Computed values

We ran DFT (r2SCAN) on chalcopyrite CuGaTe$_{2}$ [I-42d] and found that its lattice thermal conductivity along the most conductive direction at 300 K (BTE, r2SCAN) is 11.77 W m⁻¹ K⁻¹.

We ran r²SCAN+rVV10 on cubic MnPo [F-43m] (temperature: 300) (remark: without scattering by spins) and found that its lattice thermal conductivity along the most conductive direction at 300 K (BTE, r2SCAN) is 4.23 W m⁻¹ K⁻¹, its isotope-pure κ$_{ph}$ at T = 300 K, averaged over directions (BTE, r2SCAN) is 4.23 W m⁻¹ K⁻¹, its lattice thermal conductivity κ$_{a}$ at 300 K from r2SCAN BTE calculations is 4.23 W m⁻¹ K⁻¹, its κ$_{lat}$,b (300 K, BTE, r2SCAN) is 4.23 W m⁻¹ K⁻¹ and its c-axis κ$_{lat}$ at 300 K from first-principles Boltzmann transport (r²SCAN) is 4.23 W m⁻¹ K⁻¹.

When rhombohedral ordered Mg$_{0.5}$Zn$_{0.5}$O [R-3m] (temperature: 300, grain: 20) is calculated with DFT (r2SCAN), the lattice thermal conductivity along the most conductive direction at 300 K (BTE, r2SCAN) is 12.34 W m⁻¹ K⁻¹, the isotope-pure κ$_{ph}$ at T = 300 K, averaged over directions (BTE, r2SCAN) is 11.87 W m⁻¹ K⁻¹, the four-phonon contribution to the total scattering rate of heat-carrying phonons at 300 K (BTE, r2SCAN) is 10.3 %, the Λ$_{50}$ at 300 K (phonon BTE, r2SCAN) is 17.3 nm, the lattice thermal conductivity κ$_{a}$ at 300 K from r2SCAN BTE calculations is 12.34 W m⁻¹ K⁻¹ and the κ$_{lat}$,b (300 K, BTE, r2SCAN) is 12.34 W m⁻¹ K⁻¹.

We ran r²SCAN+rVV10 on orthorhombic ordered Cd$_{0.5}$Zn$_{0.5}$As$_{2}$ [F222] (temperature: 300) and found that its lattice thermal conductivity along the most conductive direction at 300 K (BTE, r2SCAN) is 4.90 W m⁻¹ K⁻¹, its isotope-pure κ$_{ph}$ at T = 300 K, averaged over directions (BTE, r2SCAN) is 3.96 W m⁻¹ K⁻¹, its four-phonon contribution to the total scattering rate of heat-carrying phonons at 300 K (BTE, r2SCAN) is 7.7 %, its Λ$_{50}$ at 300 K (phonon BTE, r2SCAN) is 70.4 nm, its lattice thermal conductivity κ$_{a}$ at 300 K from r2SCAN BTE calculations is 3.57 W m⁻¹ K⁻¹ and its κ$_{lat}$,b (300 K, BTE, r2SCAN) is 3.31 W m⁻¹ K⁻¹.

When tetragonal BeCu$_{2}$GeTe$_{4}$ [I-4] is calculated with r²SCAN+rVV10, the lattice thermal conductivity along the most conductive direction at 300 K (BTE, r2SCAN) is 12.92 W m⁻¹ K⁻¹.

When benitoite-type BaO$_{9}$Si$_{4}$ (temperature: 300) is calculated with DFT (r2SCAN), the lattice thermal conductivity along the most conductive direction at 300 K (BTE, r2SCAN) is 8.46 W m⁻¹ K⁻¹, the isotope-pure κ$_{ph}$ at T = 300 K, averaged over directions (BTE, r2SCAN) is 5.15 W m⁻¹ K⁻¹, the four-phonon contribution to the total scattering rate of heat-carrying phonons at 300 K (BTE, r2SCAN) is 9.5 %, the Λ$_{50}$ at 300 K (phonon BTE, r2SCAN) is 7.5 nm, the lattice thermal conductivity κ$_{a}$ at 300 K from r2SCAN BTE calculations is 3.35 W m⁻¹ K⁻¹ and the κ$_{lat}$,b (300 K, BTE, r2SCAN) is 3.35 W m⁻¹ K⁻¹.

When monoclinic Be$_{2}$Te$_{3}$Zn [Cc] is calculated with DFT (r2SCAN), the lattice thermal conductivity along the most conductive direction at 300 K (BTE, r2SCAN) is 18.67 W m⁻¹ K⁻¹.

In experiments on HfO4Si (I41/amd), the thermal conductivity is 13.3 W/(m K) (polycrystal, 97.6% dense, 303 K, laser flash and hot disk). We ran DFT (r2SCAN) on tetragonal HfO$_{4}$Si [I4$_{1}$/amd] (temperature: 300, grain: 20) and found that its lattice thermal conductivity along the most conductive direction at 300 K (BTE, r2SCAN) is 22.18 W m⁻¹ K⁻¹, its isotope-pure κ$_{ph}$ at T = 300 K, averaged over directions (BTE, r2SCAN) is 20.40 W m⁻¹ K⁻¹, its four-phonon contribution to the total scattering rate of heat-carrying phonons at 300 K (BTE, r2SCAN) is 3.4 %, its Λ$_{50}$ at 300 K (phonon BTE, r2SCAN) is 88.6 nm, its lattice thermal conductivity κ$_{a}$ at 300 K from r2SCAN BTE calculations is 19.31 W m⁻¹ K⁻¹ and its κ$_{lat}$,b (300 K, BTE, r2SCAN) is 19.31 W m⁻¹ K⁻¹.

When orthorhombic Ge$_{2}$O$_{5}$Sr [Cmce] is calculated with DFT (r2SCAN), the lattice thermal conductivity along the most conductive direction at 300 K (BTE, r2SCAN) is 4.74 W m⁻¹ K⁻¹.

We ran DFT (r2SCAN) on orthorhombic LaO$_{3}$Rh and found that its lattice thermal conductivity along the most conductive direction at 300 K (BTE, r2SCAN) is 6.39 W m⁻¹ K⁻¹.

Experiment gives RuS2 (Pa-3) a thermal conductivity of 20 W/(m K) (polycrystal, 300 K). We ran DFT (r2SCAN) on pyrite-type RuS2 [Pa-3] (temperature: 300) and found that its lattice thermal conductivity along the most conductive direction at 300 K (BTE, r2SCAN) is 29.22 W m⁻¹ K⁻¹, its isotope-pure κ$_{ph}$ at T = 300 K, averaged over directions (BTE, r2SCAN) is 31.66 W m⁻¹ K⁻¹, its four-phonon contribution to the total scattering rate of heat-carrying phonons at 300 K (BTE, r2SCAN) is 2.0 %, its Λ$_{50}$ at 300 K (phonon BTE, r2SCAN) is 102.4 nm, its lattice thermal conductivity κ$_{a}$ at 300 K from r2SCAN BTE calculations is 29.22 W m⁻¹ K⁻¹ and its κ$_{lat}$,b (300 K, BTE, r2SCAN) is 29.22 W m⁻¹ K⁻¹.

We ran DFT (r2SCAN) on tetragonal AgInTe$_{4}$Zn$_{2}$ [I-4] (temperature: 300) and found that its lattice thermal conductivity along the most conductive direction at 300 K (BTE, r2SCAN) is 3.84 W m⁻¹ K⁻¹, its isotope-pure κ$_{ph}$ at T = 300 K, averaged over directions (BTE, r2SCAN) is 3.85 W m⁻¹ K⁻¹, its four-phonon contribution to the total scattering rate of heat-carrying phonons at 300 K (BTE, r2SCAN) is 21.1 %, its Λ$_{50}$ at 300 K (phonon BTE, r2SCAN) is 144.8 nm, its lattice thermal conductivity κ$_{a}$ at 300 K from r2SCAN BTE calculations is 3.84 W m⁻¹ K⁻¹ and its κ$_{lat}$,b (300 K, BTE, r2SCAN) is 3.84 W m⁻¹ K⁻¹.

When rhombohedral In$_{2}$MgN$_{2}$ [R-3m] (temperature: 300, grain: 20) is calculated with r²SCAN+rVV10, the lattice thermal conductivity along the most conductive direction at 300 K (BTE, r2SCAN) is 11.17 W m⁻¹ K⁻¹, the isotope-pure κ$_{ph}$ at T = 300 K, averaged over directions (BTE, r2SCAN) is 11.00 W m⁻¹ K⁻¹, the four-phonon contribution to the total scattering rate of heat-carrying phonons at 300 K (BTE, r2SCAN) is 6.0 %, the Λ$_{50}$ at 300 K (phonon BTE, r2SCAN) is 39.4 nm, the lattice thermal conductivity κ$_{a}$ at 300 K from r2SCAN BTE calculations is 11.17 W m⁻¹ K⁻¹ and the κ$_{lat}$,b (300 K, BTE, r2SCAN) is 11.17 W m⁻¹ K⁻¹.

We ran DFT (r2SCAN) on trigonal GeO$_{6}$TeZn [P312] and found that its lattice thermal conductivity along the most conductive direction at 300 K (BTE, r2SCAN) is 5.27 W m⁻¹ K⁻¹.

We ran r²SCAN+rVV10 on trigonal PoSe$_{2}$ [P-3m1] (temperature: 300) and found that its lattice thermal conductivity along the most conductive direction at 300 K (BTE, r2SCAN) is 6.30 W m⁻¹ K⁻¹, its isotope-pure κ$_{ph}$ at T = 300 K, averaged over directions (BTE, r2SCAN) is 4.75 W m⁻¹ K⁻¹, its four-phonon contribution to the total scattering rate of heat-carrying phonons at 300 K (BTE, r2SCAN) is 8.7 %, its Λ$_{50}$ at 300 K (phonon BTE, r2SCAN) is 36.7 nm, its lattice thermal conductivity κ$_{a}$ at 300 K from r2SCAN BTE calculations is 6.30 W m⁻¹ K⁻¹ and its κ$_{lat}$,b (300 K, BTE, r2SCAN) is 6.30 W m⁻¹ K⁻¹.

We ran DFT (r2SCAN) on orthorhombic CuInMgTe$_{3}$ [C222$_{1}$] (temperature: 300) and found that its lattice thermal conductivity along the most conductive direction at 300 K (BTE, r2SCAN) is 7.17 W m⁻¹ K⁻¹, its isotope-pure κ$_{ph}$ at T = 300 K, averaged over directions (BTE, r2SCAN) is 6.50 W m⁻¹ K⁻¹, its four-phonon contribution to the total scattering rate of heat-carrying phonons at 300 K (BTE, r2SCAN) is 16.8 %, its Λ$_{50}$ at 300 K (phonon BTE, r2SCAN) is 158.8 nm, its lattice thermal conductivity κ$_{a}$ at 300 K from r2SCAN BTE calculations is 6.72 W m⁻¹ K⁻¹ and its κ$_{lat}$,b (300 K, BTE, r2SCAN) is 5.31 W m⁻¹ K⁻¹.

When β-As$_{2}$Mg$_{3}$ [P-3m1] is calculated with DFT (r2SCAN), the lattice thermal conductivity along the most conductive direction at 300 K (BTE, r2SCAN) is 2.12 W m⁻¹ K⁻¹.

When monoclinic GaGeLiP$_{2}$S$_{2}$Zn [P2] is calculated with DFT (r2SCAN), the lattice thermal conductivity along the most conductive direction at 300 K (BTE, r2SCAN) is 22.97 W m⁻¹ K⁻¹.

When MgSnO3 (phase not stated) is measured, the thermal conductivity is 0.0761 W/(cm K) (317.3 K, bulk density 5.18 g/cm3, water absorption 0.26%). When ilmenite-type MgSnO3 [R-3] (temperature: 300, grain: 20) is calculated with DFT (r2SCAN), the lattice thermal conductivity along the most conductive direction at 300 K (BTE, r2SCAN) is 14.19 W m⁻¹ K⁻¹, the isotope-pure κ$_{ph}$ at T = 300 K, averaged over directions (BTE, r2SCAN) is 14.34 W m⁻¹ K⁻¹, the four-phonon contribution to the total scattering rate of heat-carrying phonons at 300 K (BTE, r2SCAN) is 3.7 %, the Λ$_{50}$ at 300 K (phonon BTE, r2SCAN) is 96.7 nm, the lattice thermal conductivity κ$_{a}$ at 300 K from r2SCAN BTE calculations is 14.19 W m⁻¹ K⁻¹ and the κ$_{lat}$,b (300 K, BTE, r2SCAN) is 14.19 W m⁻¹ K⁻¹.

We ran r²SCAN+rVV10 on tetragonal As$_{4}$HgSi$_{2}$Zn [I-4] and found that its lattice thermal conductivity along the most conductive direction at 300 K (BTE, r2SCAN) is 5.10 W m⁻¹ K⁻¹.

When rutile O$_{2}$Sn [P4$_{2}$/mnm] is calculated with r²SCAN+rVV10, the lattice thermal conductivity along the most conductive direction at 300 K (BTE, r2SCAN) is 59.90 W m⁻¹ K⁻¹.

When tetragonal Be$_{2}$P$_{4}$SiSn [I-4] is calculated with DFT (r2SCAN), the lattice thermal conductivity along the most conductive direction at 300 K (BTE, r2SCAN) is 46.24 W m⁻¹ K⁻¹ and the increase in κ$_{L}$ from natural abundance to isotopically pure at 300 K in r2SCAN is 10.11 %.

We ran r²SCAN+rVV10 on Tl2SrSe2 [R-3m] (temperature: 300) and found that its lattice thermal conductivity along the most conductive direction at 300 K (BTE, r2SCAN) is 1.39 W m⁻¹ K⁻¹, its isotope-pure κ$_{ph}$ at T = 300 K, averaged over directions (BTE, r2SCAN) is 1.26 W m⁻¹ K⁻¹, its four-phonon contribution to the total scattering rate of heat-carrying phonons at 300 K (BTE, r2SCAN) is 10.0 %, its Λ$_{50}$ at 300 K (phonon BTE, r2SCAN) is 10.0 nm, its lattice thermal conductivity κ$_{a}$ at 300 K from r2SCAN BTE calculations is 1.39 W m⁻¹ K⁻¹ and its κ$_{lat}$,b (300 K, BTE, r2SCAN) is 1.39 W m⁻¹ K⁻¹.

We ran r²SCAN+rVV10 on rhombohedral Bi$_{2}$S$_{2}$Se [R-3m] and found that its lattice thermal conductivity along the most conductive direction at 300 K (BTE, r2SCAN) is 3.12 W m⁻¹ K⁻¹.